Q: What does PET-OMAD-S (machine-learned potential) give for Al3PSb2 (space group No. 44)?
A: The enthalpy of formation is -0.24 eV per atom.

Q: What does SCAN give for NaAsCO (space group No. 160)?
A: The enthalpy of formation is -0.43 eV per atom.

Task: estimate the DFT-r2SCAN result for Li3Ga2 (space group R-3m).
Answer: enthalpy of formation -0.35 eV per atom

Task: estimate the SCAN result for orthorhombic CsAgCl2 (remark: doubtful: it includes the strain energy of another functional's geometry).
Answer: enthalpy of formation -1.44 eV per atom

Task: estimate the DFT-r2SCAN result for BaIrAs (space group P-6m2).
Answer: enthalpy of formation -0.75 eV per atom

Q: What does DFT-r2SCAN give for A15 Nb3Al?
A: The enthalpy of formation is -0.22 eV per atom.
Measurements on it find a formation enthalpy of -77 kJ/mol (powder, 298 K, Knudsen effusion vapour pressure).

Task: estimate the DFT-r2SCAN result for RaSrTh2O6 (space group No. 146).
Answer: enthalpy of formation -3.58 eV per atom

Q: What does PET-OMat-S (machine-learned potential) give for GaAlN2 (space group P3m1)?
A: The enthalpy of formation is -0.99 eV per atom.

Q: What does r²SCAN+rVV10 give for KAgI2 (space group No. 15)?
A: The enthalpy of formation is -0.95 eV per atom.

Task: estimate the DFT-r2SCAN result for BeCN2 (space group No. 36).
Answer: enthalpy of formation -0.53 eV per atom

Task: estimate the DFT-HSE06 result for Na2PtH3 (space group No. 123).
Answer: enthalpy of formation -0.37 eV per atom

Q: What does PW91 give for ordered YRe2Si0.5Ge0.5C (space group No. 38)?
A: The enthalpy of formation is -0.40 eV per atom.